First-principles data

r2SCAN+rVV10 predicts that Cl5Hg2Pa (space group I4/mmm, No. 139) has an imaginary part of the dielectric constant due to interband transitions at 0.5 eV of 1.7, an imaginary part of the dielectric constant due to interband transitions at 0.75 eV of 0.25, an imaginary part of the dielectric constant due to interband transitions at 1 eV of 0.08, an imaginary part of the dielectric constant due to interband transitions at 1.25 eV of 0.05, an imaginary part of the dielectric constant due to interband transitions at 1.5 eV of 0.09 and an imaginary part of the dielectric constant due to interband transitions at 2 eV of 0.08.
r2SCAN+rVV10 predicts that CaCoLa (space group C2/m, No. 12) has a Vzz(Ca) of -2.65 ×10²¹ V/m², an asymmetry parameter of the electric field gradient at Ca of 0.03, an unsigned quadrupole coupling constant (QCC) of Ca of 2.61 MHz, a maximum calcium nuclear quadrupole resonance (NQR) frequency of 0.559 MHz, a Vzz(La) of 8.30 ×10²¹ V/m² and an asymmetry parameter of the electric field gradient at La of 0.64.
HSE06 hybrid DFT predicts that O13Pb4RhSb3 (space group R3m, No. 160) has a calculated minimum vertical gap between the valence and conduction bands of 1.38 eV, a calculated electronic band gap Eg with SOC included of 1.20 eV and a calculated smallest direct gap including spin–orbit coupling (SOC) of 1.22 eV.
r2SCAN meta-GGA gives Ag4PdF5 (space group I4/m) an elastic stiffness constant C16 of -1.0 GPa.
SG4 gives HfZr3Al4 (space group Cm) an electronic density of states near the Fermi level (within about 0.2 eV) of 0.672 states/eV per atom.
r2SCAN meta-GGA gives BaIn2LaSn2 (space group P-3m1, No. 164) a ΔHf of -0.70 eV atom⁻¹.
r2SCAN meta-GGA gives La2O11Ti4 (space group C2/c, No. 15) (temp. 300 K) a lattice thermal conductivity of 2.7 W/(m K), an isotope-pure lattice thermal conductivity (LTC) of 2.7 W/(m K), a lattice thermal conductivity including grain-boundary scattering (100 nm grains) of 2.1 W/(m K), a thermal diffusivity α (lattice only) of 1.1 mm²/s, a constant-volume heat capacity of 2.49 MJ/(m³ K) and a heat-capacity-weighted anharmonic linewidth (% of frequency) of 3.4.
r2SCAN meta-GGA predicts that FH2O2Sm (space group P21/m, No. 11) has an effective electron mass at 18° to the ab-plane normal of 0.61 m0, an electron mass parallel to the b-axis of 0.62 m0 and a me* at 18° from a of 0.76 m0.
PBE0 predicts that HgMg2Te4Zn (space group Pmm2, No. 25) has a calculated Eg of 2.46 eV.
r2SCAN meta-GGA gives InPd9Y2 (space group P4/mmm, No. 123) an In 5p electron count per atom (filled states) of 1.8 and a centroid of the occupied In 5p PDOS (EF = 0) of -3.68 eV.
r2SCANh predicts that NaTaWO6 (space group Pnma) has a calculated Eg of 4.42 eV.
r2SCAN+rVV10 predicts that AsBrCl2Sr3 (space group P4/mmm, No. 123) has a me* in the ab plane of 0.32 m0 and an electron m* (∥ c) of 1.7 m0.
r2SCAN meta-GGA predicts that B2MoO6 (space group Ibam, No. 72) has a formation energy relative to the convex hull of 95 meV atom⁻¹, a cohesive energy of 6.13 eV atom⁻¹ and a theoretical density of 3.54 g/cm^3.
r2SCAN+rVV10 predicts that CsAlGeSe3 (space group Cmcm) has a conduction-band effective mass of 0.21 m0.
r2SCAN shifted to the HSE06 gap gives GeLiO5Ta (space group P21/c, No. 14) a refractive index along a* (λ = 589 nm) of 1.85, a b-axis refractive index at 589 nm of 1.89 and a refractive index along the c axis at 589 nm of 1.94.
HSE06 hybrid DFT gives AgCdGaSSe2 (space group P1, No. 1) a ΔHf of -0.64 eV atom⁻¹.
r2SCAN shifted to the HSE06 gap gives HoS3Sc (space group Pnma, No. 62) a n∞ of 2.60, a high-frequency dielectric constant ε∞ of 6.75, a RI at 589 nm of 2.79, a birefringence Δn at long wavelengths of 0.067, a birefringence at a wavelength of 589 nm of 0.085 and an Abbe's number of 10.
r2SCAN meta-GGA predicts that Zn(NO3)2 (space group R-3) has a frequency of the highest phonon mode of 1485 cm-1, a highest zone-centre LO frequency of 1485 cm-1, a phonon band centre of 561 cm-1, a Debye temperature from the first moment of the phonon density of states of 1076 K, a maximum phonon gap width Δω_max of 424 cm-1 and a phonon zero-point energy EZP of 104.3 meV atom⁻¹.
r2SCAN meta-GGA gives GaNi6Y2 (space group C2/m, No. 12) a Ga 4p electron count per atom (filled states) of 2.5 and a centroid of the occupied Ga 4p PDOS (EF = 0) of -3.28 eV.
HSE06 hybrid DFT gives Ca2Cu2Si2Sr (space group R-3m, No. 166) a calculated Eg of 0.00 eV.
r2SCAN meta-GGA predicts that HfIn2 (space group Pnma, No. 62) has a Hf 5d partial density of states at the Fermi level per eV per Hf atom of 0.61, an In 5s partial density of states at the Fermi level per eV per In atom of 0.024 and an In 5p partial density of states at the Fermi level per eV per In atom of 0.12.
DFT (PBEsol) gives AlCu2GaSe4 (space group I-4, No. 82) (+3.6% shear deformation between [110] and [001]) a lowest optical phonon frequency at Γ (imaginary shown as negative) of 62.18 cm-1.
r2SCAN+U predicts that LaMnO6SnSr (space group P1, No. 1) has a shear modulus G of 73.8 GPa, an E of 190 GPa, a Poisson's ratio σ of 0.29, a theoretical density of 6.41 g/cm^3, a bulk modulus −V(∂P/∂V) of 148 GPa and a universal anisotropy index A^U of 0.24.
r2SCAN meta-GGA gives Au12Pd5Sr2 (space group R-3m, No. 166) an elastic stiffness constant C11 of 169 GPa, an elastic stiffness constant C12 of 102 GPa, an elastic stiffness constant C13 of 91.7 GPa, an elastic stiffness constant C33 of 202 GPa, an elastic stiffness constant C44 of 25.5 GPa and an elastic stiffness constant C14 of 2.6 GPa.
r2SCAN meta-GGA predicts that Ag2S3SeSiSr (space group P1, No. 1) has a high-frequency dielectric constant ε∞ of 5.96, an ionic dielectric constant ε_ion of 7.05, a RI of 2.44, a Δn of 0.223, a reflectance in the transparent region below the gap of 0.175 and an electronic polarizability of 27.1 Å³ per formula unit.
r2SCAN meta-GGA predicts that AgAsSr (space group P-6m2, No. 187) has a C33 of 87.18 GPa, a C44 of 20.54 GPa, a Poisson's ratio (Voigt–Reuss–Hill average) of 0.267, a longitudinal wave velocity of the polycrystalline aggregate of 4.013 km/s, a transverse elastic wave velocity in the polycrystal of 2.263 km/s and a Debye temperature ΘD from the average sound velocity of 255.2 K. Experiment gives AgAsSr (P63/mmc) a Debye temperature of 220 K (single crystal, calorimetric, low-temperature Cp/T fit with T^3 and T^5 terms).
r2SCAN meta-GGA gives a pair of Ga_Mg and Mg_Ga antisite defects in Ga5MgNi6 (space group Cmmm, No. 65) (charge: 0) an energy required to interchange two atoms on nearby lattice sites of -0.01 eV.
CHGNet 0.3.0 (machine-learned potential) gives GaN3Sc2 (space group Immm, No. 71) (-1.2% biaxial strain parallel to (001)) a V/N of 10.8 Å^3/atom.
r2SCAN+rVV10 gives Cs3Np2RbSe6 (space group C2/m, No. 12) a ΔHf of -1.59 eV atom⁻¹.
r2SCAN meta-GGA predicts that Cu3Ga4PdSr2 (space group P-4m2, No. 115) has an imaginary part of the dielectric constant due to interband transitions at 0.5 eV of 73, an imaginary part of the dielectric constant due to interband transitions at 0.75 eV of 52, an imaginary part of the dielectric constant due to interband transitions at 1 eV of 40, an imaginary part of the dielectric constant due to interband transitions at 1.25 eV of 26, an imaginary part of the dielectric constant due to interband transitions at 1.5 eV of 23 and an imaginary part of the dielectric constant due to interband transitions at 2 eV of 11.
r2SCAN meta-GGA gives BaMnS3Sr (space group Cmcm, No. 63) a mean-field ordering temperature of 189 K, a ΘCW of -245 K, a spin wave (SW) bandwidth WSW of 23 meV, a maximum spin-wave velocity of 14 km/s and a minimum spin-wave velocity of 1.3 km/s.
r2SCAN+U gives BaBrCoO2 (space group Cmcm, No. 63) a DOS effective mass md* of the conduction band of 4.9 m0, an effective conduction band density of states (300 K) of 2.7e+20 per cm³, a CB1–CB2 separation within the CBM spin channel of 0.49 eV, a mh* of 6.8 m0, a hole density-of-states effective mass of 11 m0 and an effective density of states at the valence band edge at 300 K of 8.7e+20 per cm³.